Simulation summary

PBEsol run on Zn2SSe (P-4m2), under biaxial strain of +4.5% in the (001) plane, other dimensions fixed finished: energy relative to the unstrained cell = 34.19 meV/atom, mean in-plane stress, positive in tension = 5.787 GPa
r2SCAN+rVV10 run on SbF3 (P21/m) finished: calculated band gap = 5.08 eV [expt.: SbF3 (Ama2): optical gap = 4.3 eV (UV-vis-NIR absorption edge)]
HSE06 run on TiO5Se (P4/n) finished: calculated band gap = 4.51 eV
r2SCAN+U run on double perovskite WMgBa2O6 (Fm-3m) finished: density = 7.19 g/cm³, energy above competing phases = -54 meV/atom
spin-polarised G₀W₀@HSE06 run on Fe4MnCoO8 (F-43m), start: HSE06 finished: margin from the conduction edge up to the lowest empty d level by G0W0 from HSE06 = 0.00 eV
r2SCAN run on Ti4C3N (Pm-3m) (remark: doubtful: it includes the strain energy of another functional's geometry) finished: formation energy = -1.29 eV/atom
r2SCAN, from the optical spectrum run on Ni2CaSi (Cmcm) finished: plasma energy of the free electrons = 4.51 eV
PBEsol run on Al2AsP (P-4m2) finished: highest zone-centre vibration of the computed cell = 412.9 cm⁻¹, energy of mixing from AlP and AlAs in the F-43m structure = 6.868 meV/atom
r2SCAN run on CaNiSi2 (Cmcm), (110) surface, no spin finished: surface energy = 1.13 J/m2
r2SCAN run on WLiO3 (R3c) finished: least plasma energy over polarisations = 4.53 eV, share of sunlight that a flat surface absorbs = 41 %, transmittance of daylight through a film 200 nm thick = 9 %
LDA run on L21 InAu2Hf finished: volume = 18.1 Å³/atom [expt.: volume = 17.28 Å³/atom (diffraction)]
PBE run on Nb8As3P5 (Cm), point defect P_Nb^0 (site 7 of 8), relative to the pure elements, supercell of 32 atoms (remark: doubtful: it includes the strain energy of another functional's geometry) finished: formation energy = 4.20 eV
r2SCAN run on Cu3Sr2O5 (Cmmm) finished: width of the clear window above the lowest plasmon = 0.00 eV, width of the hyperbolic range of photon energy = 1.72 eV, chroma C* = 9, lightness L* = 58, redness a* = -2, yellowness b* = 9
HSE06, on the structure from r2SCAN run on TaBiOF6 (Cmme) finished: electronic permittivity in HSE06 = 2.82
r2SCAN run on AlCo2Na3O6 (P-3m1) finished: density = 4.60 g/cm³, energy above competing phases = 10 meV/atom, cohesive energy = 4.76 eV/atom
HSE06 run on Sr2YTaO6 (P21/c) finished: calculated least direct gap = 5.53 eV [expt.: optical gap = 4.7 eV (at room temperature, from the onset of optical absorption)]